First-principles data

Within DD-r²SCANH, PbZn7O8 in #156 is found to have a computed energy gap of 2.94 eV.
Within DFT (r2SCAN), In5N2As3 in #44 is found to have a computed energy gap of 0.00 eV.
LT-TiPtGe (under uniaxial strain of -0.75% in the [110] direction) was studied in PBEsol+DMFT, where its computed energy gap equals 0.81 eV.
Within HISS, K2PbSb2 in #72 is found to have a computed energy gap of 0.72 eV.
CaHfTiPt2 in #119 was studied in hybrid DFT (HSE06), where its computed energy gap equals 0.00 eV.
Zn3MoN4 in #121 was studied in HISS, where its computed energy gap equals 3.48 eV.
AgCrNpO6 in P-31c was studied in DFT (r2SCAN), where its computed energy gap equals 0.00 eV.
Within DFT (r2SCAN), MgCr2Ir3 in #123 is found to have a computed energy gap of 0.00 eV.
Li5CuO2Te in #123 was studied in QSGW, where its computed energy gap equals 3.34 eV.
Within hybrid DFT (HSE06), Cd2SeS in #122 is found to have a computed energy gap of 1.79 eV.
Ba3Mg2Cu2P4 in P-3m1 was studied in hybrid DFT (HSE06), where its computed energy gap equals 0.73 eV.
Within hybrid DFT (HSE06), MgZnTe2 in #122 is found to have a computed energy gap of 2.68 eV.
Within hybrid DFT (HSE06), LaInS2 in #194 is found to have a computed energy gap of 1.99 eV.
γ-SeO2 was studied in r²SCAN+rVV10, where its computed energy gap equals 4.07 eV.
CsAgNpSe3 in #63 was studied in r²SCAN+rVV10, where its computed energy gap equals 0.79 eV.
Cs2PdBi2 in #63 was studied in hybrid DFT (HSE06), where its computed energy gap equals 1.02 eV.
CsAgBiBr6 in #5 was studied in hybrid DFT (HSE06), where its computed energy gap equals 1.22 eV.
Within hybrid DFT (HSE06), Cu2MnTi3S8 in R-3m is found to have a computed energy gap of 0.00 eV.
Mg2Si in #129 was studied in hybrid DFT (HSE06), where its computed energy gap equals 0.00 eV. As measured, Mg2Si (Fm-3m) has a band gap of 0.77 eV (extrapolated to 0 K).
ScNbZr2Ti4As4 in #38 was studied in DFT (r2SCAN), where its computed energy gap equals 0.00 eV.
Within WC, Ba2CuO2F2 in #139 (+3.6% shear deformation between [110] and [001]) is found to have a computed energy gap of 0.00 eV.
Within hybrid DFT (HSE06), Rb2NaYbBr6 in #225 is found to have a computed energy gap of 2.64 eV.
Within r²SCAN+rVV10, Cs3AuH4 in #44 is found to have a computed energy gap of 1.98 eV.
enargite-type Cu3PS4 was studied in HSE06 with spin-orbit coupling, where its computed energy gap equals 2.25 eV.